Calculated properties

With phonons alone in r2SCAN, at 300 K, we obtain for Ir1 Tc1 Zr2 in Fm3̄m, No. 225 an electron mean free path at 300 K of 36.1 nm. Calculations on Rb2HgZnP2 in P-6m2 with r2SCAN+rVV10 yield a mean atomic volume of 27.7 Å3/atom. With HSE06 with charge correction, and PBE+U band edges corrected to HSE06, we obtain for the Cd–P center in GaN a defect energy level relative to the valence band maximum of 1.342 eV and a luminescence energy E_lum of 1.73 eV. Calculations on Al2 Ir1 Rh1 in P4/mmm, No. 123 with DFT (PBEsol) yield an E_f of -1.01 eV/atom. With hybrid DFT (HSE06), we obtain for Al2 Bi1 La1 O6 in Pmc2₁, No. 26 a calculated E_gap of 4.97 eV. Calculations on Be1 O4 S1 in I4̄, No. 82 with DFT (r2SCAN) yield a G_H of 36.49 GPa, an E_VRH of 81.82 GPa, a single-crystal elastic constant C11 of 88.45 GPa, a single-crystal elastic constant C12 of -22.18 GPa and a single-crystal elastic constant C13 of 29.21 GPa. Calculations on Hg1 Na2 O2 in I4/mmm, No. 139 (-3% equibiaxial strain in (001)) with HSE06@PBE yield a calculated E_g^dir of 3.087 eV. Calculations on Cu2 P5 Si3 in C2, No. 5 with DFT (r2SCAN) yield a mean atomic volume of 17.7 Å3/atom. Calculations on Ba2 Cl11 K3 Pd2 in I4/mmm, No. 139 with r2SCAN+rVV10 yield a net spin moment of 0.00 μB per atom. Calculations on Cd2 Eu1 P1 Sb1 in P3m1, No. 156 with DFT (r2SCAN) (remark: doubtful) yield a mean density of states in a window of roughly ±0.2 eV centred on E_F of 0.144 states/eV per atom and an electron spin polarization in an energy window around E_F of 78.38 %. Calculations on Cr2 F5 K1 in P4/mmm, No. 123 with DFT (PBE) yield a calculated direct gap E_g^dir of 1.47 eV. With DFT (PBE), we obtain for C6 Si5 Zr1 in R3, No. 146 an a-axis length of 5.573 Å and a cell parameter along the c axis of 15.16 Å. Calculations on Co1 F6 Mn1 in P2₁/c, No. 14 with r2SCAN+U yield a mean atomic volume of 12.2 Å3/atom. With HSE06+D3, we obtain for rhombohedral BiI₃ a net spin moment of 0.00 μB per atom. Calculations on Li2 P2 Zr1 in P3̄m1, No. 164 with DFT (r2SCAN) yield a density of 3.25 g/cm^3, a signed distance to the hull of all other phases (positive above) of -26 meV/atom, a cohesive energy of 4.21 eV/atom and a Fermi-level density of states of 0.032 per eV per atom. With DFT (r2SCAN), we obtain for Pt in Fm-3m (-3% biaxial strain in the (001) plane) a phonon-limited in-plane resistivity ρ_ab at 300 K of 10.17 uOhm cm, a c-axis ρ_e-ph at 300 K of 9.806 uOhm cm, a λ of 0.739 and an electron mean free path λ (300 K) of 5.096 nm. In experiments on unstrained Pt (Fm-3m), the resistivity is 10 μΩ cm (bulk) and the electron–phonon coupling constant is 0.6 (empirical, from tunnelling, Tc and specific heat). In experiments on unstrained Pt (face-centered cubic, Fm-3m), the resistivity is 10.6 μΩ cm. With r2SCAN+rVV10, we obtain for Cu1 Ge1 Sr1 in P6₃/mmc, No. 194 an E_f of -0.46 eV/atom. With r2SCAN+U, we obtain for Li1 Ni1 O2 in P1̄, No. 2 a density of 4.91 g/cm^3 and a signed distance to the hull of all other phases (positive above) of 17 meV/atom. In experiments on Li1 Ni1 O2 (R-3m), the density is 4.8 g/cm³. With HSE06@PBE, we obtain for ordered Ga₀.₂₅Al₀.₇₅N in I4̄2m, No. 121 a calculated E_g^dir of 4.672 eV. Experiment gives Ga0.25Al0.75N (alloy, P63mc) a band gap of 5.2 eV (film, doped, 295 K, photoluminescence). With DFT (r2SCAN), we obtain for Pd3 Si4 Ti4 in Pm, No. 6 a v_F (rms) of 1.59 10⁵ m/s. Calculations on Cs2 P4 Si1 Zn3 in C222, No. 21 with hybrid DFT (HSE06) yield a calculated E_gap of 1.26 eV. With r2SCAN+U, we obtain for Cs4 Fe3 I5 O24 in P2, No. 3 a calculated direct gap E_g^dir of 0.22 eV. Calculations on Fe1 H8 Mg2 Sr1 in P3̄m1, No. 164 with DFT (PBE) yield a net spin moment of 0.00 μB per atom. With DFT (r2SCAN), we obtain for S1 Te2 Zr3 in R32, No. 155 (+1.6% equibiaxial strain in (0001)) a lowest zone-centre optic mode frequency (negative when imaginary) of 114.2 cm⁻¹. With DFT (r2SCAN), we obtain for Sm2MnRu2RhSi4 in C222 a bulk modulus of 147 GPa. With DFT (r2SCAN), we obtain for Be4 Nb1 S1 Y2 in R3̄m, No. 166 a mean atomic volume of 15.7 Å3/atom. Calculations on Mn1 Ni4 O5 in C2/m, No. 12 with r2SCAN+U yield a density of 6.48 g/cm^3 and a signed distance to the hull of all other phases (positive above) of 8 meV/atom. Calculations on As4 S4 Se1 in C2/c, No. 15 with hybrid DFT (HSE06) yield a calculated E_gap of 2.00 eV. Calculations on Na8O(O2)(OH)4 in C2/m with r2SCAN+rVV10 yield a density of 2.35 g/cm^3, a signed distance to the hull of all other phases (positive above) of 41 meV/atom and a cohesive energy of 3.38 eV/atom. With DFT (LDA), we obtain for a 2D form of ordered SbCl₁.₅I₁.₅ in P31m, No. 157 (2 ML) a cleaving energy of 0.14 J/m². Calculations on Co1 F4 Rb1 in Cmcm, No. 63 with r2SCAN+U yield a net spin moment of 0.00 μB per atom. With DFT (PBEsol), we obtain for Ga1 In1 N3 Sc1 in P3m1, No. 156 a lowest zone-centre optic mode frequency (negative when imaginary) of 110.9 cm⁻¹, a ⟨ε_∞⟩ of 9.420 and a directionally averaged long-wavelength refractive index of 3.069.